Computed values

## rhombohedral germanium monotelluride
PBEsol results
second-order elastic constant C$_{13}$: 25.78 GPa
second-order elastic constant C$_{33}$: 56.41 GPa
second-order elastic constant C$_{44}$: 41.06 GPa
Hill-averaged Poisson ratio: 0.199
isotropic aggregate V$_{P}$: 3.730 km/s
isotropic aggregate V$_{S}$: 2.288 km/s
experiment: Poisson's ratio 0.25 (rhombohedral, ceramic, 300 K, derived from ultrasonic sound velocities), longitudinal speed of sound 2.98 km/s (polycrystal, 300 K, resonant ultrasound), transverse speed of sound 1.959 km/s (rhombohedral, ceramic, 300 K, ultrasonic flaw detector)